r2SCAN gives Ba3Sb2O6 (space group P-1) a maximum phonon wavenumber of 703 1/cm, a highest longitudinal-optic mode frequency at the Brillouin zone centre of 699 1/cm, a mean vibrational frequency of 244 1/cm, a ΘD from the first moment of the phonon DOS of 469 K, a max. phononic bandgap width of 169 1/cm and a zero-point vibrational energy (ZPVE) of 45.5 meV/atom. r2SCAN+U gives MnCrO4 (manganese(II) chromate) (space group Cmcm) a maximum phonon wavenumber of 974 1/cm, a highest longitudinal-optic mode frequency at the Brillouin zone centre of 974 1/cm, a mean vibrational frequency of 393 1/cm, a ΘD from the first moment of the phonon DOS of 754 K, a max. phononic bandgap width of 346 1/cm and a zero-point vibrational energy (ZPVE) of 73.1 meV/atom. r2SCAN predicts that MgAg2GeS4 (space group I-4) has a maximum phonon wavenumber of 411 1/cm, a highest longitudinal-optic mode frequency at the Brillouin zone centre of 411 1/cm, a mean vibrational frequency of 200 1/cm, a ΘD from the first moment of the phonon DOS of 383 K, a max. phononic bandgap width of 22 1/cm and a zero-point vibrational energy (ZPVE) of 37.2 meV/atom. r2SCAN gives Ca4Si2O7F2 (space group P21/c) a maximum phonon wavenumber of 1075 1/cm, a highest longitudinal-optic mode frequency at the Brillouin zone centre of 1075 1/cm, a mean vibrational frequency of 392 1/cm, a ΘD from the first moment of the phonon DOS of 753 K, a max. phononic bandgap width of 189 1/cm and a zero-point vibrational energy (ZPVE) of 73.0 meV/atom. r2SCAN+rVV10 predicts that Ni2PtS6 (space group C2/m) (remark: may be too low, without LO-TO splitting) has a maximum phonon wavenumber of 382 1/cm. r2SCAN gives AgCu4(AsO4)3 (space group C2/c) a maximum phonon wavenumber of 876 1/cm, a highest longitudinal-optic mode frequency at the Brillouin zone centre of 863 1/cm, a mean vibrational frequency of 365 1/cm, a ΘD from the first moment of the phonon DOS of 701 K, a max. phononic bandgap width of 45 1/cm and a zero-point vibrational energy (ZPVE) of 68.0 meV/atom. r2SCAN gives δ-YDS (space group Pnma) a maximum phonon wavenumber of 1075 1/cm, a highest longitudinal-optic mode frequency at the Brillouin zone centre of 1075 1/cm, a mean vibrational frequency of 452 1/cm, a ΘD from the first moment of the phonon DOS of 867 K, a max. phononic bandgap width of 182 1/cm and a zero-point vibrational energy (ZPVE) of 84.0 meV/atom. r2SCAN+rVV10 gives Hg3SeS2 (space group Cc) (remark: may be too low, without LO-TO splitting) a maximum phonon wavenumber of 280 1/cm. r2SCAN+U gives Zn3MnF8 (zinc manganese fluoride) (space group Cm) a maximum phonon wavenumber of 621 1/cm, a highest longitudinal-optic mode frequency at the Brillouin zone centre of 620 1/cm, a mean vibrational frequency of 244 1/cm, a ΘD from the first moment of the phonon DOS of 468 K, a max. phononic bandgap width of 48 1/cm and a zero-point vibrational energy (ZPVE) of 45.4 meV/atom. r2SCAN+rVV10 predicts that NaB3H8 (sodium octahydridotriborate) (space group Pmn21) has a maximum phonon wavenumber of 2560 1/cm, a highest longitudinal-optic mode frequency at the Brillouin zone centre of 2559 1/cm, a mean vibrational frequency of 1072 1/cm, a ΘD from the first moment of the phonon DOS of 2056 K, a max. phononic bandgap width of 735 1/cm and a zero-point vibrational energy (ZPVE) of 199.3 meV/atom. r2SCAN gives Ba5Tm8Zn4O21 (barium thulium zinc oxide) (space group I4/m) a maximum phonon wavenumber of 620 1/cm, a highest longitudinal-optic mode frequency at the Brillouin zone centre of 614 1/cm, a mean vibrational frequency of 276 1/cm, a ΘD from the first moment of the phonon DOS of 529 K, a max. phononic bandgap width of 0 1/cm and a zero-point vibrational energy (ZPVE) of 51.3 meV/atom. r2SCAN predicts that Fe2Cu2Sr3O5S2 (space group I4/mmm) has a maximum phonon wavenumber of 757 1/cm, a highest longitudinal-optic mode frequency at the Brillouin zone centre of 757 1/cm, a mean vibrational frequency of 245 1/cm, a ΘD from the first moment of the phonon DOS of 469 K, a max. phononic bandgap width of 74 1/cm and a zero-point vibrational energy (ZPVE) of 45.5 meV/atom. r2SCAN predicts that Zn2GaPN4 (space group I-4) has a maximum phonon wavenumber of 971 1/cm, a highest longitudinal-optic mode frequency at the Brillouin zone centre of 971 1/cm, a mean vibrational frequency of 462 1/cm, a ΘD from the first moment of the phonon DOS of 886 K, a max. phononic bandgap width of 129 1/cm and a zero-point vibrational energy (ZPVE) of 85.9 meV/atom. r2SCAN predicts that rhabdophane-type yttrium orthophosphate has a maximum phonon wavenumber of 1179 1/cm, a highest longitudinal-optic mode frequency at the Brillouin zone centre of 1173 1/cm, a mean vibrational frequency of 477 1/cm, a ΘD from the first moment of the phonon DOS of 915 K, a max. phononic bandgap width of 330 1/cm and a zero-point vibrational energy (ZPVE) of 88.7 meV/atom. r2SCAN+rVV10 gives AgIn5Se4S4 (space group P-42m) a maximum phonon wavenumber of 325 1/cm, a highest longitudinal-optic mode frequency at the Brillouin zone centre of 325 1/cm, a mean vibrational frequency of 160 1/cm, a ΘD from the first moment of the phonon DOS of 306 K, a max. phononic bandgap width of 36 1/cm and a zero-point vibrational energy (ZPVE) of 29.7 meV/atom. r2SCAN predicts that GaPdTeO6 (space group C2/c) has a maximum phonon wavenumber of 705 1/cm, a highest longitudinal-optic mode frequency at the Brillouin zone centre of 705 1/cm, a mean vibrational frequency of 392 1/cm, a ΘD from the first moment of the phonon DOS of 752 K, a max. phononic bandgap width of 0 1/cm and a zero-point vibrational energy (ZPVE) of 72.9 meV/atom. r2SCAN predicts that löllingite (iron diarsenide) has a maximum phonon wavenumber of 372 1/cm, a highest longitudinal-optic mode frequency at the Brillouin zone centre of 372 1/cm, a mean vibrational frequency of 229 1/cm, a ΘD from the first moment of the phonon DOS of 439 K, a max. phononic bandgap width of 0 1/cm and a zero-point vibrational energy (ZPVE) of 42.5 meV/atom. In experiments on FeAs2 (Pnnm), the Debye temperature is 510 K (single crystal, calorimetric, specific heat). r2SCAN predicts that IrSiS (space group P21/c) has a maximum phonon wavenumber of 527 1/cm, a mean vibrational frequency of 284 1/cm, a ΘD from the first moment of the phonon DOS of 544 K, a max. phononic bandgap width of 46 1/cm, a zero-point vibrational energy (ZPVE) of 52.7 meV/atom and a cv at 298 K of 0.250 J/g·K. r2SCAN+U predicts that Zn2Cr3O8 (zinc chromium oxide) (space group P63mc) has a maximum phonon wavenumber of 716 1/cm, a mean vibrational frequency of 387 1/cm, a ΘD from the first moment of the phonon DOS of 742 K, a max. phononic bandgap width of 0 1/cm, a zero-point vibrational energy (ZPVE) of 72.0 meV/atom and a cv at 298 K of 0.577 J/g·K. r2SCAN+rVV10 gives MgZrSe3 (magnesium zirconium selenide) (space group P21/m) a maximum phonon wavenumber of 324 1/cm, a highest longitudinal-optic mode frequency at the Brillouin zone centre of 324 1/cm, a mean vibrational frequency of 158 1/cm, a ΘD from the first moment of the phonon DOS of 304 K, a max. phononic bandgap width of 0 1/cm and a zero-point vibrational energy (ZPVE) of 29.4 meV/atom. r2SCAN predicts that Rh2Ca3Ge3O12 (space group Ia-3d) has a maximum phonon wavenumber of 798 1/cm, a mean vibrational frequency of 385 1/cm, a ΘD from the first moment of the phonon DOS of 739 K, a max. phononic bandgap width of 80 1/cm, a zero-point vibrational energy (ZPVE) of 71.7 meV/atom and a cv at 298 K of 0.502 J/g·K. r2SCAN+rVV10 gives Bi2O2Se (bismuth oxyselenide) (space group C2/c) a maximum phonon wavenumber of 539 1/cm, a highest longitudinal-optic mode frequency at the Brillouin zone centre of 539 1/cm, a mean vibrational frequency of 193 1/cm, a ΘD from the first moment of the phonon DOS of 370 K, a max. phononic bandgap width of 16 1/cm and a zero-point vibrational energy (ZPVE) of 35.9 meV/atom. r2SCAN predicts that BaNb4O6 (barium niobium oxide) (space group P4/mmm) (remark: may be too low, without LO-TO splitting) has a maximum phonon wavenumber of 633 1/cm. r2SCAN+U predicts that Zn2Ni3O8 (zinc nickel oxide) (space group C2/m) has a maximum phonon wavenumber of 730 1/cm, a highest longitudinal-optic mode frequency at the Brillouin zone centre of 722 1/cm, a mean vibrational frequency of 422 1/cm, a ΘD from the first moment of the phonon DOS of 810 K, a max. phononic bandgap width of 0 1/cm and a zero-point vibrational energy (ZPVE) of 78.5 meV/atom.